DFT results

alpha-CaF2
functional: r2SCAN, at 300 K with vibrations
mean atomic volume: 13.7 Å^3/atom
expt.: volume = 13.59 Å³/atom (diffraction)

CdMnC2O6 (space group R-3)
functional: r2SCAN+U
mean atomic volume: 10.9 Å^3/atom

Gd6C2O3N (space group C2/m)
functional: r²SCAN
mean atomic volume: 15.6 Å^3/atom

HgMg2BN3 (space group I4/mmm)
functional: PET-OMAD-S (machine-learned potential)
mean atomic volume: 12.0 Å^3/atom

TiGe2O6 (space group C2/c)
functional: r²SCAN
mean atomic volume: 12.9 Å^3/atom

CaCo3C (space group Pm-3m)
functional: r²SCAN
mean atomic volume: 12.0 Å^3/atom

RuLaP2 (space group P2_1/m)
functional: r²SCAN
mean atomic volume: 20.1 Å^3/atom

NbHf3O8 (space group Cmmm)
functional: MACE-MPA-0 (machine-learned potential)
mean atomic volume: 10.8 Å^3/atom

GeBi2SeTe3 (space group R3m), (11-20)-plane biaxial strain: +3.6%
functional: r2SCAN+rVV10
mean atomic volume: 32.9 Å^3/atom

CuTa (space group Pm-3m)
functional: LDA
mean atomic volume: 14.2 Å^3/atom

Lu2Si2O7 (space group P2_1/c)
functional: r²SCAN
mean atomic volume: 12.4 Å^3/atom
expt.: Lu2Si2O7 (C2/m): volume = 12.51 Å³/atom (293 K, diffraction)

Co3TiB2 (space group P6/mmm)
functional: r²SCAN
mean atomic volume: 9.6 Å^3/atom

Zn3AsBr3 (space group Pm)
functional: PET-OMAD-S (machine-learned potential)
mean atomic volume: 27.0 Å^3/atom

YbLa2O4I (space group P4/mmm)
functional: GGA-PBEsol
mean atomic volume: 19.1 Å^3/atom

BNH2 (space group P4_32_12), pressure: 1 GPa
functional: rVV10
mean atomic volume: 8.5 Å^3/atom
expt.: BNH2 (P43212) at ambient pressure: volume = 10.14 Å³/atom (diffraction)

FeZnSi4O10 (space group P4/ncc)
functional: r2SCAN+U
mean atomic volume: 12.1 Å^3/atom

Zn4As2IBr (space group I-4)
functional: vdW-DF-C09
mean atomic volume: 26.4 Å^3/atom

inverse Heusler GaFeMn2 (space group F-43m), (001)-plane biaxial strain: -1%
functional: PET-OMat-S (machine-learned potential)
mean atomic volume: 11.8 Å^3/atom

AlIn3As4 (space group R3m)
functional: PET-MAD-S 1.6 (machine-learned potential)
mean atomic volume: 27.0 Å^3/atom

ZnAg2GeS4 (space group I-42m)
functional: r2SCANh
mean atomic volume: 21.4 Å^3/atom

MoTa3Si2C2 (space group P3m1)
functional: r²SCAN
mean atomic volume: 13.5 Å^3/atom

W3NbPt4 (space group I4/mmm)
functional: r²SCAN
mean atomic volume: 15.5 Å^3/atom

VPbO3Cl (space group Pnma)
functional: GGA-PBEsol
mean atomic volume: 15.7 Å^3/atom

PbO (space group F-43m)
functional: rev-vdW-DF2
mean atomic volume: 22.2 Å^3/atom
expt.: PbO (P4/nmm): volume = 19.68 Å³/atom (77 K, diffraction)